[DFT-r2SCAN] AgMn(SeO4)2 (C2/m): cell volume per atom = 13.4 Å³ per atom
[DFT-PBEsol] TiW2Pt2Al3 (P4mm): cell volume per atom = 15.0 Å³ per atom
[r²SCAN+U+rVV10] Tl2MnF5·H2O (Cmcm), (100) slab, terminated by Tl over F: change in distance of the outermost Tl atoms from the slab midplane on relaxation = -0.10 Å
[r²SCAN+rVV10 with HSE06 band edges] Bi(0001) on top of CaSnO3(001): n-type Schottky barrier height = 0.81 eV
[r²SCAN+rVV10] K8H3Br4Cl (R-3m): K 3p PDOS per atom integrated over occupied states = 6.0, DOS-weighted average of E − E_VBM over occupied K 3p states = -12.80 eV, H 1s PDOS per atom integrated over occupied states = 1.6, DOS-weighted average of E − E_VBM over occupied H 1s states = -0.12 eV, Br 4p PDOS per atom integrated over occupied states = 5.8, DOS-weighted average of E − E_VBM over occupied Br 4p states = -1.85 eV
[vdW-DF2] TlSe-type thallium indium selenide: orientation-averaged shear modulus G = 9.56 GPa, effective isotropic Young modulus Y = 25.1 GPa, isotropic Poisson ratio ν = 0.311, C11 = 32.8 GPa, C12 = 15.3 GPa, C13 = 11.7 GPa [observed: C11 42.11 GPa (single crystal, ultrasonic pulse-echo overlap), C12 12.59 GPa (single crystal, ultrasonic pulse-echo overlap), C13 8.93 GPa (single crystal, ultrasonic pulse-echo overlap)]
[DFT-r2SCAN] Ra3MgNb2O9 (P-3m1): VB1–VB2 splitting = 0.00 eV
[DFT-r2SCAN] ScWMo4 (C2/m): C11 = 354 GPa, C12 = 142 GPa, C13 = 146 GPa, C22 = 405 GPa, C23 = 124 GPa, C33 = 367 GPa
[r²SCAN and r²SCAN+rVV10] Y2AgAuS4 (P-6m2): max. EO coefficient rij = 0.01 pm/V, largest product of the cubed refractive index and the Pockels coefficient = 0.06 pm/V, highest n³r normalized by the relative permittivity in the field direction = 0.01 pm/V
[r²SCAN+rVV10] fcc Ac(111)/orthorhombic BeSiN2(010) interface: shortest interatomic distance across the interface = 2.44 Å, interfacial dipole = -1.28 eV
[r²SCAN+U] BiMnVO5 (P-1), at 600 K: phonon frequency at which cumulative κ_lat reaches 50% of the total = 39 cm^-1, phonon frequency at which cumulative κ_lat reaches 90% of the total = 240 cm^-1
[HSE06 + spin-orbit coupling] La3RuI3 (P21/m), electrons as charge carriers: Seebeck coefficient α for a doping density of 1e+18/cm³ at 900 K = 48 μV K⁻¹, Seebeck coefficient α for a doping density of 1e+19/cm³ at 900 K = 45 μV K⁻¹, Seebeck coefficient α for a doping density of 1e+20/cm³ at 900 K = 8 μV K⁻¹, Seebeck coefficient α for a doping density of 1e+21/cm³ at 900 K = -72 μV K⁻¹
[DFT-HSE06] amorphous SnO2, Mo on Sn's site, mean over sites (remark: this method missed its lab check; a learned potential made the glass; only 2 of 6 sites gave a value): ε_vert(-1→0) − E_VBM = 2.42 eV, vertical charge transition level below the CBM, charge -1 to 0 = -0.05 eV
[DFT-r2SCAN] Y3IrC4 (Immm): avg. Bader charge (Y) = 1.74 e, avg. Bader charge (Ir) = -0.40 e, avg. Bader charge (C) = -1.21 e
[r²SCAN+rVV10] Sr2AgAuBi2 (P3m1): Ag 4d PDOS per atom integrated over occupied states = 9.9, band center ε_4d − EF of occupied Ag states = -5.38 eV, Au 5d PDOS per atom integrated over occupied states = 9.8, band center ε_5d − EF of occupied Au states = -5.02 eV, Bi 6s PDOS per atom integrated over occupied states = 1.8, band center ε_6s − EF of occupied Bi states = -11.51 eV
[DFT-r2SCAN] MgPt4Pd4 (I4/mmm): formation energy per atom = -0.28 eV atom⁻¹